CaCN2 (R-3m), [0001] axis strained uniaxially by +3% / DFT (PBEsol) (remark: without LO-TO splitting) / top zone-centre optical mode 2042 cm⁻¹; vs expt.: unstrained CaCN2 (R-3m): highest zone-centre phonon = 2031 cm⁻¹ (powder, IR absorption)
Li2O (Fm-3m), 2 GPa / DFT (PBEsol) (remark: without LO-TO splitting) / top zone-centre optical mode 551 cm⁻¹; vs expt.: Li2O (antifluorite, Fm-3m) at ambient pressure: highest zone-centre phonon = 520 cm⁻¹ (powder, Raman spectroscopy)
NiIn2 (I4/mcm) / DFT (PBEsol) (remark: without LO-TO splitting) / top zone-centre optical mode 207 cm⁻¹
B2 IrAl (Pm-3m) / DFT (PBEsol) (remark: without LO-TO splitting) / top zone-centre optical mode 293 cm⁻¹
D03 Cu3Al, biaxially strained by +0.8% in the (001) plane / EAM (force field) (remark: without LO-TO splitting) / top zone-centre optical mode 382 cm⁻¹
CsN3 (C2/m) / r2SCAN+rVV10 (remark: without LO-TO splitting) / top zone-centre optical mode 2079 cm⁻¹; vs expt.: CsN3 (I4/mcm): highest zone-centre phonon = 2022 cm⁻¹ (azide antisymmetric stretch (nu3), infrared active)
PbAs2O6 (P-31m) / r2SCAN meta-GGA (remark: without LO-TO splitting) / top zone-centre optical mode 743 cm⁻¹
KAsBr6 (R-3) / r2SCAN+rVV10 (remark: without LO-TO splitting) / top zone-centre optical mode 212 cm⁻¹
rock-salt AgBr (Fm-3m) / r2SCAN meta-GGA (remark: without LO-TO splitting) / top zone-centre optical mode 82 cm⁻¹; vs expt.: highest zone-centre phonon = 79 cm⁻¹ (290 K, far-infrared reflection)
α-cristobalite SiO2 / PET-OMAD-S (machine-learned potential) (remark: without LO-TO splitting) / top zone-centre optical mode 1165 cm⁻¹; vs expt.: highest zone-centre phonon = 1196 cm⁻¹ (powder, infrared spectroscopy)
CaC2 (I4/mmm) / PET-OMAD-S (machine-learned potential) (remark: without LO-TO splitting) / top zone-centre optical mode 1856 cm⁻¹; vs expt.: highest zone-centre phonon = 1864 cm⁻¹ (powder, Raman at room temperature)
BaYCuSe3 (Cmcm) / r2SCAN+rVV10 (remark: without LO-TO splitting) / top zone-centre optical mode 210 cm⁻¹
Ti2CuIn (I4/mmm) / MACE-MPA-0 (machine-learned potential) (remark: without LO-TO splitting) / top zone-centre optical mode 234 cm⁻¹
LiAgGe (P6_3/mmc) / MACE-MPA-0 (machine-learned potential) (remark: without LO-TO splitting) / top zone-centre optical mode 322 cm⁻¹
TaWNb2 (Fm-3m) / DFT (PBEsol) (remark: without LO-TO splitting) / top zone-centre optical mode 221 cm⁻¹
Bi2ZnPdO6 (P21/c) / r2SCAN meta-GGA (remark: without LO-TO splitting) / top zone-centre optical mode 580 cm⁻¹